First-principles data

1. CoTi4(PO4)6 in R-3, at 300 K: r2SCAN+U heat-carrier mean free path (median) 26 nm, median speed of heat-carrying phonons 3.5 km s⁻¹, median τ of heat-carrying phonons 7.7 ps
2. CaInSn2 in P4/mmm: DFT (r2SCAN) worst-axis resistivity scaling figure of merit ρ0 × λ 14.3 ×10⁻¹⁶ Ω m²
3. defect chalcopyrite cadmium gallium telluride: r2SCAN+SOC a-axis electrical conductivity per relaxation time σ/τ of the undoped material at 900 K 0.0015 ×10¹⁸ per Ω m s, c-axis electrical conductivity per relaxation time σ/τ of the undoped material at 900 K 0.0014 ×10¹⁸ per Ω m s
4. wurtz-stannite AgCd2GaSe4, hole-type charge carriers: HSE06+SOC maximum PF/τ at room temperature 5.1 ×10¹⁰ W/(m K² s), maximum PF/τ at 600 K 15 ×10¹⁰ W/(m K² s), maximum PF/τ at 900 K 24 ×10¹⁰ W/(m K² s)
5. As3Se4 in R-3m: r2SCAN+rVV10 (remark: has imaginary modes; without LO-TO splitting) highest-frequency Γ mode without LO–TO splitting 212 1/cm
6. BaGa in I4/mmm, neutral Ga vacancy, 64-atom cell, Ba-rich: DFT (PBEsol) formation energy 0.4 eV
7. Ag2GeO4 in Fddd: DFT (r2SCAN) main component Vzz of the EFG tensor at O -10.2 ×10²¹ V/m², quadrupole asymmetry parameter for oxygen 0.27, magnitude of the O quadrupole coupling constant 6.34 MHz, O NQR frequency ν_NQR (highest line) 1.88 MHz
8. ordered BaSe0.2S0.8 in Immm: r2SCAN+rVV10 electron density-of-states effective mass 1.0 m_0, NC (300 K) 2.7e+19 cm⁻³, ΔE to next CB 0.04 eV, hole effective mass mh* 0.93 m_0, DOS effective mass m*_DOS (holes) 2.7 m_0, effective density of states at the valence band edge at room temperature 1.1e+20 cm⁻³
9. Ca2Pd3O8 in R-3m: DFT (r2SCAN) energy spacing of the two uppermost valence bands 0.35 eV
10. Ti2MoZn in Fm-3m: DFT (r2SCAN) NN Ti–Mo separation 2.72 Å, NN Ti–Zn separation 2.72 Å
11. Ni13Cu3 in Amm2: DFT (r2SCAN) mean atomic volume 11 Å³ per atom
12. orthorhombic scandium tungstate, F-on-O substitution, 8d site (0.17, 0.36, 0.2), growth conditions most favorable to the defect: r2SCAN with HSE06 band edges formation energy E_f of the defect with charge +1 for a Fermi level at the top of the valence band -2.14 eV, formation energy E_f of the defect with charge 0 for a Fermi level at the top of the valence band 2.10 eV, formation energy E_f of the defect with charge -1 for a Fermi level at the top of the valence band 7.41 eV
13. Ta5AlP2 in I4/mcm: DFT (r2SCAN) main component Vzz of the EFG tensor at Al 0.71 ×10²¹ V/m², quadrupole asymmetry parameter for aluminum 0.00, magnitude of the Al quadrupole coupling constant 2.52 MHz, Al NQR frequency ν_NQR (highest line) 0.757 MHz, main component Vzz of the EFG tensor at P 1.91 ×10²¹ V/m², quadrupole asymmetry parameter for phosphorus 0.15
14. CdZn4S4Se in I-4m2: DFT (r2SCAN) εs 9
15. MgMnFeO4 in P4122: r2SCAN+U manganese 3d occupation number per atom 4.9, occupied Mn 3d band centre relative to the VBM -3.87 eV, iron 3d occupation number per atom 5.7, occupied Fe 3d band centre relative to the VBM -6.09 eV, oxygen 2p occupation number per atom 5.2, occupied O 2p band centre relative to the VBM -3.62 eV
16. silver aluminum telluride in P-4m2: DFT (PBEsol) mean atomic volume 30 Å³ per atom; vs measured: AgAlTe2 (I-42d): volume 29.31 Å³/atom (diffraction)
17. Cd2AgZn in Pm: BEEF-vdW (remark: doubtful) mean carrier speed at the Fermi energy 10.88 10⁵ m/s
18. diplatinum silicide in P-62m, (10-10) face, top layer Pt, then Si: DFT (r2SCAN) surface energy 1.6 J/m2
19. FeNi14Pd in Amm2: DFT (r2SCAN) magnetic moment per atom 0.9 μ_B/atom
20. strontium zinc oxide in R-3m, biaxially strained by +2% in the (10-10) plane: r2SCAN+D4 mean atomic volume 19 Å³ per atom; vs measured: unstrained SrZnO2 (Pnma): volume 13.90 Å³/atom (diffraction)
21. BaPdZn in P-6m2: DFT (r2SCAN) magnitude of the Pd quadrupole coupling constant 98.6 MHz, Pd NQR frequency ν_NQR (highest line) 29.6 MHz, main component Vzz of the EFG tensor at Zn 7.27 ×10²¹ V/m², quadrupole asymmetry parameter for zinc 0.00, magnitude of the Zn quadrupole coupling constant 21.4 MHz, Zn NQR frequency ν_NQR (highest line) 6.43 MHz
22. Ni7B3 in P63mc: DFT (r2SCAN) intraband plasma frequency 3.07 eV, RMS Fermi velocity 2.56 ×10⁵ m/s, λ × ρ0 14.3 ×10⁻¹⁶ Ω m², min. plasma freq. 2.38 eV, max. plasma freq. 4.12 eV, resistivity–mean free path product along the best axis 8.47 ×10⁻¹⁶ Ω m²
23. KBa2USe5 in Immm: r2SCAN+rVV10 mean atomic volume 36 Å³ per atom
24. CaZn2As2(0001) deposited on Sc2O2S(0001): r2SCAN+rVV10 ideal work of separation (W_sep) 0.48 J/m2, d_min (film–substrate) 2.29 Å, potential step due to the interface dipole 0.77 eV
25. film of TiAl3(001) on TmOI(001): r2SCAN+rVV10 with HSE06 band edges (remark: this method failed a lab check: a barrier's change between two metals on one substrate; 4f levels left out) electron barrier height 0.824 eV, hole barrier height 3.19 eV
26. Dy3SnC in Pm-3m, (111) surface, ending in half a plane of C over Dy3Sn: DFT (r2SCAN) surface energy 1.6 J/m2
27. TiSi3NbC5 in P3m1, uniaxial strain ε = +0.5% along [0001]: GAM mean atomic volume 12 Å³ per atom
28. MgHgSe2 in P-4m2, F on Se's site: hybrid DFT (HSE06) (1+/0) level relative to the valence band maximum 1.50 eV, (1+/0) level's depth below the conduction band minimum 0.01 eV
29. KMnCrCl6 in P-31c: r2SCAN+U+rVV10 shifted to the HSE06 gap photon energy at which the direct absorption coefficient reaches 1 μm⁻¹ 3.43 eV, calculated onset–gap separation (E_onset − E_gap) 0.07 eV, photon energy at which the direct absorption coefficient reaches 10 μm⁻¹ 5.07 eV, direct absorption coefficient at 589 nm 0.00 per μm, ideal PCE at 0.5 μm absorber thickness (direct transitions only) 1.0 %
30. Co3Si in Pnma: DFT (r2SCAN) cobalt 3d occupation number per atom 7.9, mean energy of the filled cobalt 3d states measured from the Fermi level -2.30 eV, silicon 3p occupation number per atom 3.0, mean energy of the filled silicon 3p states measured from the Fermi level -4.95 eV
31. Ba6RhPd2Pt in R3: DFT (r2SCAN) bulk modulus B0 26 GPa
32. thorium triselenide in P21/m: r2SCAN+rVV10 average QTAIM atomic volume of Th 21.1 Å^3, average QTAIM atomic volume of Se 31.7 Å^3